Simulation summary

| formula | space group | case | functional | band gap calculated with the PBEsol functional [eV] | measured |
|---|---|---|---|---|---|
| TiSn2O4 | P42/mbc | compare: mixture | DFT-PBEsol | 1.04 | optical gap 1.5 eV (roughly, the onset of the photovoltage, at an unstated temperature, by surface photovoltage spectroscopy, on a powder) |